First-principles data

crystalline Hf on top of amorphous HfSiO₄, with 2 O/nm² at the interface by r²SCAN (remark: a learned potential made the glass) => vacuum work function of the separated metal slab 4.022 eV, work of adhesion W_ad for rigid separation 2.727 J m-2
Cd₄Be₃Si₃O₁₂Se (space group No. 218) by r2SCAN shifted to the HSE06 gap => optical absorption edge at 10 μm⁻¹ (direct transitions only) 4.98 eV, direct-transition absorption coefficient α(589 nm) 0.00 per μm, photovoltaic efficiency limit of a 0.5 μm film from direct optical transitions 0.0 %
CaPdF₄ (space group No. 140) by r²SCAN => phonon free energy F_ph(50 K) 49 meV atom⁻¹, phonon free energy F_ph(100 K) 47 meV atom⁻¹, phonon free energy F_ph(200 K) 36 meV atom⁻¹, phonon free energy F_ph(298 K) 15 meV atom⁻¹, phonon free energy F_ph(600 K) -88 meV atom⁻¹, phonon free energy F_ph(1000 K) -282 meV atom⁻¹
CuAg9 (space group Pmmm) by r²SCAN => reflectance at 450 nm 77 %, reflectance at 550 nm 93 %, reflectance at 633 nm 96 %, reflectance at 650 nm 96 %
CdTe/MgTe heterostructure, (001) orientation, at the in-plane lattice constant of CdTe by HSE06 with spin–orbit coupling => conduction band offset of MgTe with respect to CdTe 1.007 eV, valence band offset of CdTe with respect to MgTe 0.661 eV, theoretical band gap of CdTe 1.266 eV, theoretical band gap of MgTe 2.935 eV
ScHfAu₄Si₂ (space group No. 38), -2.4% biaxial strain in the (001) plane by PBEsol => atomic volume 16.7 Å3/atom
RuNbO₄ (space group No. 65) by r²SCAN => TDDFT reflectance at 58.4 nm 9 %, TDDFT reflectance at 30.4 nm 1.74 %, absorption length at 58.4 nm (TDDFT) 7.6 nm, absorption length at 30.4 nm (TDDFT) 10.6 nm
Cs₃OBr (space group No. 221) by a learned potential, harmonic, on a structure that the potential relaxed and DFT didn't => lowest Γ-point optical phonon frequency from a machine-learned potential (negative if imaginary) -44 cm-1, ω_max(Γ) (MLIP, no LO-TO splitting) 112 cm-1, lowest vibrational wavenumber among modes that double the unit cell (machine-learned force field, negative when imaginary) -28 cm-1, MLIP minimum phonon frequency ω_min (negative if imaginary, otherwise 0) -44 cm-1, upper limit of the phonon spectrum predicted by an ML potential 281 cm-1
Cs₃YF₆ (space group No. 139) by r²SCAN => shortest Y–F bond length 2.15 Å, shortest Cs–F bond length 2.85 Å
C₈H₈N₆O₃ (space group No. 2) by r2SCAN+rVV10 shifted to the HSE06 gap => optical absorption edge at 1 μm⁻¹ (direct transitions only) 3.58 eV, theoretical absorption onset energy minus bandgap 0.11 eV, optical absorption edge at 10 μm⁻¹ (direct transitions only) 3.60 eV, direct-transition absorption coefficient α(589 nm) 0.00 per μm, photovoltaic efficiency limit of a 0.5 μm film from direct optical transitions 0.9 %
Th₂N₂Te (space group No. 139) by r²SCAN => ω_max 661 cm-1, highest LO phonon frequency at Γ 612 cm-1, mean vibrational frequency 251 cm-1, Θ_D from the first moment of the phonon DOS 481 K, largest phonon band gap 141 cm-1, vibrational zero-point energy 46.6 meV atom⁻¹
CsMgZn₃As₂P (space group No. 25) by r²SCAN => enthalpy of formation -0.52 eV/atom
Ca₂AuIn₇ (space group No. 115) by r²SCAN => width of the energy range where the principal components of Re ε differ in sign 0.02 eV, average interband contribution to Im(ε) in the 800–2500 nm range 31
IrSn2 (space group Im-3m) by r²SCAN => atomic volume 20.5 Å3/atom [experiment: IrSn2 (Fm-3m): volume 21.22 Å³/atom (diffraction)]
MnCoRhGa (space group F-43m), (100) surface, ending in MnGa over CoRh by r²SCAN => electron work function 3.30 eV
TiMnCoGe (space group F-43m) by r²SCAN => α_e 0.377, electron polaron binding energy 17 meV, electron effective mass including polaronic renormalisation 2.5 m0, dimensionless Fröhlich hole–phonon coupling constant 0.168, polaron binding energy E_p (holes) 7.6 meV, h⁺ polaron eff. mass 0.52 m0
Ca₃NiCl₈ (space group No. 166) by r2SCAN+U+rVV10 => enthalpy of formation -2.25 eV/atom
PdPtTe (space group No. 11), no spin by r2SCAN+rVV10 => atomic volume 19.5 Å3/atom
ZrNi5Si (space group P4/mmm) by r²SCAN => V_zz(Zr) 1.80 ×10²¹ V/m², asymmetry parameter η of the Zr EFG tensor 0.00, Zr quadrupolar coupling constant C_Q (absolute value) 7.66 MHz, highest-frequency Zr NQR line 2.30 MHz, V_zz(Si) 1.62 ×10²¹ V/m², asymmetry parameter η of the Si EFG tensor 0.00
EuBi₂O₄I (space group No. 123) by r2SCAN and HSE06 => wavenumber of the most intense infrared band 271 cm-1, maximum IR mode intensity 4647 km/mol, sum of IR intensities 7190 km/mol, maximum polar LO phonon wavenumber 507 cm-1
Tl3Fe2S4 (space group Pnma) by r²SCAN => theoretical energy band gap 1.10 eV
Zr5AlSn2 (space group I4/mcm) by r²SCAN => density 6.85 g/cm3, E_hull (compound itself excluded from the hull) -20 meV atom⁻¹, cohesive energy (E_coh) 5.41 eV/atom, density of states at the Fermi level 0.83 per eV per atom
Ba₂Au₃Sn₄Bi (space group No. 115) by r²SCAN => average net Bader charge per Ba atom 1.31 e, average net Bader charge per Au atom -1.03 e, average net Bader charge per Sn atom 0.18 e, average net Bader charge per Bi atom -0.24 e
hexagonal gallium monosulfide, -2.25% uniaxial strain along [0001] by r2SCAN+D3(BJ) => mean transverse normal strain 0.180 %
Pd₅Ag (space group No. 65) by r²SCAN => interband ε_2 at 3 eV 9.4, interband ε_2 at 5 eV 5.0
amorphous Ta₂₈.₅₇O₇₁.₄₃, point defect Os_Ta, mean over sites by HSE06 (remark: this method failed its lab check; a learned potential made the glass) => Hubbard correlation energy U_eff of the center with charge 0 0.91 eV, Hubbard correlation energy U_eff of the center with charge -1 0.61 eV, Hubbard correlation energy U_eff of the center with charge -2 0.59 eV
SrCaZnP₂ (space group No. 36) by r²SCAN => elastic constant C11 131 GPa, elastic constant C12 38.9 GPa, elastic constant C13 29.6 GPa, elastic constant C22 101 GPa, elastic constant C23 39.6 GPa, elastic constant C33 65.8 GPa
Fm-3m Rh(100) on P42/mnm GeO2(110) by r2SCAN+rVV10 (remark: this method failed a lab check: work of separation) => separation work 1.70 J m-2
LaY2Ni4Zn2 (space group C2/m) by r²SCAN => elastic constant C11 132 GPa, elastic constant C12 67.0 GPa, elastic constant C13 70.4 GPa, elastic constant C22 153 GPa, elastic constant C23 80.9 GPa, elastic constant C33 132 GPa
half-Heusler NiZnSb by r²SCAN => enthalpy of formation -0.24 eV/atom
VAsTe₄ (space group No. 12) by r2SCAN+rVV10 => elastic constant C11 28.7 GPa, elastic constant C12 19.6 GPa, elastic constant C13 18.3 GPa, elastic constant C22 74.4 GPa, elastic constant C23 23.9 GPa, elastic constant C33 102 GPa
(010)-oriented CaBiO₂Cl surface (space group No. 11), 4.1 Å film by HSE06 => theoretical energy band gap 4.27 eV